DFT results

We ran r²SCAN+rVV10 on Cs2MgI3Br (Immm) and found that its energy above the ground-state hull is 21 meV atom⁻¹, its cohesive energy is 2.97 eV/atom, its mass per unit volume is 4.23 g/cm³ and its heat of formation with spin-orbit effects included is -1.639 eV/atom. When LiBaCu₂P₂ (P3̄m1, No. 164) is calculated with r²SCAN, the distance between the nearest copper and phosphorus atoms is 2.38 Å, the distance between the nearest lithium and copper atoms is 2.55 Å and the distance between the nearest barium and phosphorus atoms is 3.24 Å. When Pd3Si (C2/m) is calculated with r²SCAN, the EFG tensor eigenvalue Vzz for Si is -1.92 ×10²¹ V/m² and the ηQ(Si) is 0.02. Experimentally, BaFeO3 (cubic perovskite, Pm-3m) has a saturation moment per atom of 0.7 μB (powder, in a saturating field, magnetisation). We ran r²SCAN on BaFeO₃ (I4/mmm, No. 139) and found that its max. atomic moment is 3.15 μ_B, its magnetic polarization J is 0.75 T, its magnitude of the spin polarization at the Fermi level is 90 % and its magnetic energy difference ΔE = E_other − EFM (lowest-energy other order) is 11 meV per magnetic atom.